Calculated properties

When Ga2InAuLa (space group Imm2) is calculated with r²SCAN, the magnitude of CQ(In) is 208 MHz and the highest-frequency In NQR line is 32.5 MHz. We ran CHGNet 0.3.0 (machine-learned potential) on SnPbTe2 (space group R3m) (uniaxial strain ε = +2.4% along [1-100]) (remark: without LO-TO splitting) and found that its highest-frequency Γ mode without LO–TO splitting is 97 cm-1. In experiments on unstrained Pb0.5Sn0.5Te (alloy, cubic rocksalt, Fm-3m), the highest zone-centre phonon is 41.13 cm⁻¹ (300 K, inelastic neutron scattering).